DFT results

r2SCAN+D3(BJ) gives a two-dimensional (2D) nanosheet of MoSeS in #12 (1 layer) a cleavage energy of 0.43 J/m².

r²SCAN predicts that Sr2Ni3Pt6B6 in #191 has a net moment of 0.00 μB per atom.

r²SCAN gives InF3 in #167 a static permittivity of 6.1.

PBEsol+DMFT at 600 K gives Ca9FeO10 in #166 (double counting: following, kelvin: 600) a magnetic ions' share of the states at the poorer edge of the gap by DMFT, taken as 0 if there is no gap or a wide band sets it of 4 %.

r2SCAN+rVV10 gives SrCa2Br6 in #150 an energy of formation of -2.31 eV per atom.

r²SCAN predicts that RbAg(NO3)2 in #5 has a net moment of 0.00 μB per atom.

r²SCAN predicts that Sr2CdP2 in Pmmn has an electronic permittivity by r2SCAN of 8.34.

r²SCAN predicts that Cs3CrF6 in Fm-3m has a largest spin moment on one atom of 2.870 μB.

r2SCAN+U predicts that CoPdCl6 in #148 has a density of 3.72 g/cm³ and an energy above competing phases of 58 meV/atom.

r²SCAN predicts that Sc2Pt in #62 has a net moment of 0.00 μB per atom.

r2SCAN+rVV10 predicts that Te3O5F2 in #4 has a density of 5.38 g/cm³, an energy above competing phases of 49 meV/atom and a cohesive energy of 3.74 eV/atom.

GGA-PBEsol gives NbRh in #123 a volume of 15.3 Å³ per atom. Experiment gives it a volume of 15.38 Å³/atom (diffraction).

rev-vdW-DF2 gives NaSn2As2 in #166 a volume of 26.2 Å³ per atom. Measurements on it find a volume of 25.55 Å³/atom (diffraction).

r2SCAN+rVV10 predicts that ilmenite MgSnO3 has a calculated band gap of 3.54 eV. When MgSnO3 (phase not stated) is measured, the optical gap is 3.38 eV (film, direct allowed, spray-deposited from 1:1 Mg:Sn solution, annealed at 500 C, Tauc plot).

GGA-PBE gives ThOsSi in #129 a net moment of 0.00 μB per atom.

the Bethe-Salpeter equation (on r2SCAN's bands) gives ZnHf(BO3)2 in #148 (gap: G0W0) a binding energy of the lowest singlet exciton by the Bethe-Salpeter equation of 1.087 eV, a height of the first bright exciton above the lowest singlet of 0.000 meV, a separation of the lowest singlet from the first that isn't dark of 0.000 meV, a total oscillator strength of the first bright exciton of 0.43 per nm³, a best-polarised oscillator strength of the first bright exciton of 1.3 per nm³ and a height of the lowest singlet exciton above the lowest triplet of 122.4 meV.

r2SCAN+U+rVV10 gives RbCrCl3 in #140 a volume of 24.8 Å³ per atom.

r2SCAN+rVV10 predicts that AgReO4 in #88 has a shear modulus of 16 GPa and a Young's modulus of 44 GPa.

r²SCAN gives Ti3IrB4 in #47 a net moment of 0.00 μB per atom.

r²SCAN predicts that Ni4SnGe3 in Pmn21 has a net moment of 0.00 μB per atom.

r2SCAN+rVV10 predicts that Te4O9 in #148 has a volume of 14.0 Å³ per atom. Experimentally, it has a volume of 13.97 Å³/atom (diffraction).

r²SCAN predicts that KAg2BS3 in P2/c has a net moment of 0.00 μB per atom.

rev-vdW-DF2 gives SnNCl in #59 an energy of formation of -0.34 eV per atom.

GGA-PBEsol gives β-LiAl (at 5 GPa) a resistivity at 300 K of 31.8 μΩ cm. In the lab, LiAl (Fd-3m) at ambient pressure shows a resistivity of 21 μΩ cm (295 K).